Q: What does r²SCAN give for BaSr2PtO6 [No. 14]?
A: The states at the Fermi level is 0.46 per eV per atom.

Task: estimate the GGA-PBEsol result for a (001)-oriented film of Ir2NiGe4 (thickness t ≈ 11 Å (ordered-cell indices), Co substitution at the outermost Ir sites).
Answer: work function 4.60 eV

Q: What does r²SCAN+rVV10 give for alpha-Cs3Sb2Cl9 [No. 164]?
A: The highest phonon frequency is 300 cm-1, the mean phonon frequency is 109 cm-1, the Debye temperature of the mean phonon frequency is 210 K, the widest phonon gap is 17 cm-1, the zero point energy is 20.4 meV/atom and the isochoric specific heat at 298 K is 0.351 J/(g K).

Q: What does r²SCAN give for the (111) Cu3SiO4 surface [No. 121] (outermost layer O, subsurface CuSi)?
A: The work function is 5.27 eV.

Q: What does HSE06 give for ScAg [Cmcm] (remark: without LO-TO splitting)?
A: The highest zone-center phonon is 205 cm-1.

Task: estimate the HSE06 with spin-orbit coupling where it matters, at 300 K result for (H3O)2TeCl6 [No. 148].
Answer: density-of-states mass of the holes in HSE06 4.23 mₑ

Task: estimate the r²SCAN+rVV10 result for RbLiTlSe2 [No. 12].
Answer: volume 31.3 Å³/atom

Q: What does r²SCAN give for Ag3BO3 [No. 167]?
A: The shear modulus is 11.4 GPa, the Young's modulus is 32.6 GPa, the Poisson ratio is 0.43, the density is 6.66 g/cm³, the hydrostatic bulk modulus is 53.1 GPa and the universal anisotropy index is 8.9.

Q: What does BLYP give for GeZr2O6 [Cm] (remark: doubtful: it includes the strain energy of another functional's geometry)?
A: The formation energy is -2.79 eV/atom.

Q: What does r²SCAN+U give for LaCrRuO6 [No. 2]?
A: The electrons per atom (filled shells, La 5d) is 1.0, the band centre from the valence band top (filled shells, La 5d) is -3.70 eV, the electrons per atom (filled shells, La 4f) is 0.2, the band centre from the valence band top (filled shells, La 4f) is -2.53 eV, the electrons per atom (filled shells, Cr 3d) is 3.9 and the band centre from the valence band top (filled shells, Cr 3d) is -3.19 eV.

Q: What does r²SCAN give for CoHf4S8 [No. 12]?
A: The magnetisation is 0.081 T and the spin polarisation at Fermi level is -3 %.

Task: estimate the GGA-PBEsol result for Al6P2As3Sb [No. 25] (remark: doubtful).
Answer: electron effective mass 0.31 m_e

Task: estimate the r²SCAN result for TlAgMg2F6 [No. 225].
Answer: nearest neighbours (Mg–F) 2.00 Å, nearest neighbours (Ag–F) 2.83 Å and nearest neighbours (Tl–F) 2.83 Å

Q: What does r²SCAN give for LaZn2NbN4 [No. 152]?
A: The shear modulus is 63 GPa and the Young's modulus is 164 GPa.

Q: What does r²SCAN give for the N 1s core level of 3R β-CuSCN (reference: TiN, in space group 225)?
A: The binding energy from the valence band top is 398.56 eV, the binding energy shift is 1.39 eV, the initial state part of the shift is 0.01 eV and the screening part of the shift is 1.38 eV.

Task: estimate the r²SCAN+D4 result for Ir2S3 [Pbcn].
Answer: computed band gap 1.10 eV

Q: What does PBEsol+DMFT give for Ru3PtAl4 [No. 166]?
A: The largest lasting moment of a d shell in the paramagnet is 0.072 μB and the largest instantaneous moment of a d shell is 1.356 μB.

Q: What does r²SCAN give for La on Ca's site next to La on Ca's site in CaF2 [Fm-3m] (remark: the host may rearrange around La_Ca–La_Ca(-1))?
A: The transition level above valence band (0/-1) is 7.45 eV.

Q: What does BEEF-vdW give for ZrTaCo3Ni [No. 160]?
A: The spin polarisation near the Fermi level is -11.15 %, the largest spin moment on one atom is 0.306 μB and the energy of mixing from ZrTaCo4 and ZrTaNi4 in the F-43m structure is 4.981 meV/atom.

Q: What does r²SCAN give for Ba2Ca3Rh2 [No. 12]?
A: The unscreened plasma energy of free electrons is 2.53 eV, the least unscreened plasma energy over polarisations is 2.02 eV, the lowest plasmon is 8.77 eV, the plasmonic quality −ε1/ε2 at 633 nm is 0.02, the sunlight absorbed by an opaque piece is 48 % and the daylight through a 10 nm film is 29 %.

Task: estimate the r²SCAN result for Sc6Sn2O [P-3m1].
Answer: density 4.84 g/cm³, energy above competing phases 6 meV/atom, cohesive energy 4.87 eV/atom and states at Fermi level 0.56 per eV per atom

Task: estimate the r²SCAN+rVV10 result for the (110) surface of Ca3PN [Pm-3m].
Answer: surface energy 0.96 J/m2

Q: What does r²SCAN with the coupling to phonons give for LaAgIn5 [P4/mmm]?
A: The Sommerfeld coefficient γ in r2SCAN, with any correction for spin-orbit coupling is 11.11 mJ/(mol K²).

Q: What does HSE06 give for Ta5Mo2 [No. 139]?
A: The computed band gap is 0.00 eV.

Q: What does r²SCAN give for Mg6PdIn2 [No. 189]?
A: The states at the Fermi level is 0.39 per eV per atom.

Q: What does r²SCAN give for Y3NiIr [No. 12]?
A: The field gradient Vzz (Ni) is -2.09 ×10²¹ V/m², the field gradient's asymmetry (Ni) is 0.09, the quadrupole coupling size (Ni) is 8.19 MHz and the highest NQR line (Ni) is 4.10 MHz.

Q: What does GGA-PBEsol give for Ba2GaNbO6 [No. 225]?
A: The bulk modulus is 167 GPa.

Q: What does r²SCAN+U give for Cs2RbUF8 [No. 119]?
A: The formation energy is -3.45 eV/atom.

Q: What does r²SCAN give for Ti4SnSb3 [No. 194]?
A: The volume is 22.1 Å³/atom.

Q: What does GGA-PBEsol give for InGa4P3As2 [No. 44]?
A: The volume is 22.1 Å³/atom.

Task: estimate the r²SCAN+U+rVV10 result for rhombohedral BiFeO3.
Answer: volume 12.3 Å³/atom
Experimentally, it has a volume of 12.48 Å³/atom (diffraction).

Q: What does r²SCAN give for the (100) surface of LaPd2Ge [Pnma] (ending in La over Ge)?
A: The work function is 2.66 eV.